{"formula": "orthorhombic SnNi2Nb2", "sg": "Cmmm", "xc": "DFT (r2SCAN)", "plasma energy ħω_p [eV]": 4.22, "√⟨v_F²⟩ [×10⁵ m/s]": 4.26, "ρ0 × λ [×10⁻¹⁶ Ω m²]": 12.1, "lowest free-carrier plasma energy [eV]": 3.28, "largest principal plasma frequency [eV]": 5.03, "ρ0λ along the best axis [×10⁻¹⁶ Ω m²]": 8.50}
{"formula": "MoPt2-type Pt2V", "sg": "Immm", "xc": "DFT (r2SCAN)", "elastic stiffness C44 [GPa]": 163, "elastic stiffness C55 [GPa]": 78.1, "elastic stiffness C66 [GPa]": 154}
{"formula": "Hf(SO4)2·4H2O", "sg": "Fddd", "xc": "r2SCAN+rVV10 shifted to the HSE06 gap", "absorption threshold for vertical transitions at α = 1 μm⁻¹ [eV]": 6.80, "calculated absorption onset energy minus bandgap [eV]": 0.14, "absorption threshold for vertical transitions at α = 10 μm⁻¹ [eV]": 7.29, "direct-transition absorption coefficient α(589 nm) [per μm]": 0.00, "theoretical maximum power conversion efficiency of a 0.5 μm thick solar cell from direct absorption [%]": 0.0}
{"formula": "alpha-quartz GeO2", "case": "Al_Ge–Hf_Ge center", "xc": "hybrid DFT (HSE06)", "binding energy (EF = Ev + Eg/2, isolated defects minus complex) [eV]": -0.12, "binding energy (n-type limit, EF = Ec, isolated defects minus complex) [eV]": -0.12, "binding energy (neutral pair from neutral constituents, isolated defects minus complex) [eV]": 0.13}
{"formula": "calcite-type VBO3", "observed": "saturation moment per atom = 0.362 μB (single crystal, static magnetisation)", "xc": "vdW-DF3-opt2", "magnetization M [μB/atom]": 0.40}
{"formula": "NiPd6Ag2", "sg": "Fmmm", "xc": "DFT (r2SCAN)", "ΔHf [eV/atom]": 0.01}
{"formula": "monoclinic Ti2Al2O7", "sg": "C2/c", "case": "+2.25% uniaxial strain along [001]", "xc": "r2SCAN+rVV10", "calculated minimum direct band gap [eV]": 4.273}
{"formula": "Sr3CeFe2O9", "sg": "P-3m1", "xc": "r2SCAN+U", "per-atom electron population of the occupied O(2p) states": 5.0, "band center ε_2p − EF of occupied O states [eV]": -2.62}